Compound  Symmetry  expt.  Functional  Result
Tl3Mn2ScTe6  C2/m  -  r2SCAN+rVV10  Mn magnetic moment 4.23 μ_B; Sc magnetic moment 0.05 μ_B
CuRhO3  Cmmm  -  r2SCAN+U  Rh magnetic moment -0.27 μ_B
Ca15NiIr4O24  P2  -  r2SCAN+U  Ni magnetic moment -1.66 μ_B
double perovskite Ca2FeReO6  -  ordered moment 4.2 μB (monoclinic double perovskite, low-temperature phase 2, for Fe, 2 K, neutron powder diffraction), ordered moment -0.81 μB (monoclinic double perovskite, low-temperature phase 1, for Re, 2 K, neutron powder diffraction)  r2SCAN  Fe magnetic moment 3.73 μ_B; Re magnetic moment -0.70 μ_B
MnSe2Br  C2/m  -  r2SCAN+rVV10  Mn magnetic moment 3.21 μ_B; Br magnetic moment 0.03 μ_B
Sr5In2Bi  I4/mcm  -  r2SCAN  In magnetic moment 0.10 μ_B; Bi magnetic moment 0.05 μ_B
Zr2Co3Ir  R-3m  -  r2SCAN  Zr magnetic moment -0.22 μ_B; Co magnetic moment 1.66 μ_B
BaCr(BO3)2  P-1  -  r2SCAN+U  Cr magnetic moment 1.78 μ_B
MnCo3Pt4  Pmma  -  r2SCAN  Mn magnetic moment 3.80 μ_B
elpasolite Cs2KCeF6  -  -  r2SCAN+U  Ce magnetic moment 0.93 μ_B
LiZnPdF6  P42nm  -  r2SCAN  Pd magnetic moment 0.62 μ_B
MoCl5  P-1  -  r2SCAN+U+rVV10  Mo magnetic moment 0.77 μ_B